Simulation summary

compound; symmetry; case; theory; remark; result; expt.
beta-ferrous sulphate; -; -; HSE06; -; theoretical least direct gap 4.25 eV; -
indium sulphide; C2/m, #12; -; HSE06; -; "theoretical least direct gap 1.86 eV; theoretical band gap with spin-orbit coupling 1.80 eV"; "In2S3 (beta, tetragonal, I41/amd): band gap = 2.0 eV (single crystal, optical absorption); In2S3 (β, I41/amd): smallest direct gap = 2.03 eV (300 K, optical)"
KLiTiSe3; C2/c, #15; -; HSE06; -; "theoretical least direct gap 1.51 eV; theoretical band gap with spin-orbit coupling 1.51 eV"; -
Sr3SnS4; Pmmm, #47; -; HSE06; -; "theoretical least direct gap 2.20 eV; theoretical band gap with spin-orbit coupling 1.93 eV; theoretical least direct gap with spin-orbit coupling 2.05 eV"; -
PbEr2Se4; Pnma, #62; -; HSE06; 4f levels left out; "theoretical least direct gap 2.64 eV; theoretical band gap with spin-orbit coupling 2.21 eV; theoretical least direct gap with spin-orbit coupling 2.40 eV"; -
TlMo(AsO4)2; P-1, #2; -; HSE06; -; theoretical least direct gap 1.71 eV; -
Cs2PbCd2S4; C2/m; -; HSE06; -; "theoretical least direct gap 2.93 eV; theoretical band gap with spin-orbit coupling 2.38 eV; theoretical least direct gap with spin-orbit coupling 2.64 eV"; -
Ba2GaSe4; P2_1/c, #14; -; B3LYP; -; theoretical least direct gap 2.41 eV; band gap = 1.63 eV (UV/vis/NIR diffuse reflectance)
chalcopyrite cadmium silicon diphosphide; -; at the r2SCAN geometry; G0W0 from PBE; -; theoretical least direct gap 1.99 eV; smallest direct gap = 2.71 eV (chalcopyrite, 90 K, thermoreflectance)
perovskite KZnF3; Pm-3m; -; HSE06; -; theoretical least direct gap 8.07 eV; -
YHfZrO5Cl; P21/c; -; HSE06; -; theoretical least direct gap 5.55 eV; -
Rb2BaZn2O4; C2/m; -; HSE06; -; "theoretical least direct gap 3.47 eV; theoretical band gap with spin-orbit coupling 3.26 eV"; -